Computed values

Within DFT-HSE06, trigonal Ni-Ga-Sn compound Ni2Ga2Sn (P-3m1, no. 164) is found to have a V/N of 15 Å3/atom.
Within DFT-r2SCAN, orthorhombic Ag-Sn compound AgSn (Cmcm, no. 63) is found to have a V/N of 22 Å3/atom.
trigonal WMo2S5Te (P3m1, no. 156) was studied in vdW-DF2, where its V/N equals 21 Å3/atom.
Within DFT-r2SCAN, stannite CCdTS is found to have a V/N of 21 Å3/atom.
Within DFT-PBEsol, V6GaIr (Pm-3) (1 + 1 superlattice) is found to have a V/N of 13 Å3/atom.
orthorhombic strontium zinc oxide (SrZnO2) (Pnma, no. 62) was studied in DFT-r2SCAN, where its V/N equals 14 Å3/atom. When it is measured, the volume is 13.90 Å³/atom (diffraction).
Within DFT-r2SCAN, SmAgUO5 (P212121) is found to have a V/N of 14 Å3/atom.
Within r2SCAN+rVV10, Cu2SnSiTe4 (Fmm2) is found to have a V/N of 28 Å3/atom.
Within DFT-r2SCAN, Zr2Mn3 (Fdd2) is found to have a V/N of 18 Å3/atom.
Within DFT-PBEsol, rhombohedral Cu2Cr3TaS8 (copper chromium tantalum sulfide) (R-3m, no. 166) (remark: not the ground state) is found to have a V/N of 17 Å3/atom.
Nb2SeS (Pmm2) (Pmm2 order with 25% unlike pairs) was studied in DFT-r2SCAN, where its V/N equals 17 Å3/atom.
monoclinic ordered Sn0.5Si2.5N4 (Pm, no. 6) was studied in mBEEF, where its V/N equals 11 Å3/atom.
Ta3Nb2VAs3P3 (C2) (+1.5% uniaxial strain along [001]) was studied in DFT-PBEsol, where its V/N equals 16 Å3/atom.
rhombohedral BaIn2PbO6 (barium indium lead oxide) (R-3, no. 148) was studied in MACE-MPA-0 (machine-learned potential), where its V/N equals 18 Å3/atom.
orthorhombic ordered LaSe0.25S0.75 (Cmmm, no. 65) was studied in r2SCAN+rVV10, where its V/N equals 26 Å3/atom.
Within DFT-r2SCAN, Sr2Pt3CuSn4 (P-4m2) is found to have a V/N of 23 Å3/atom.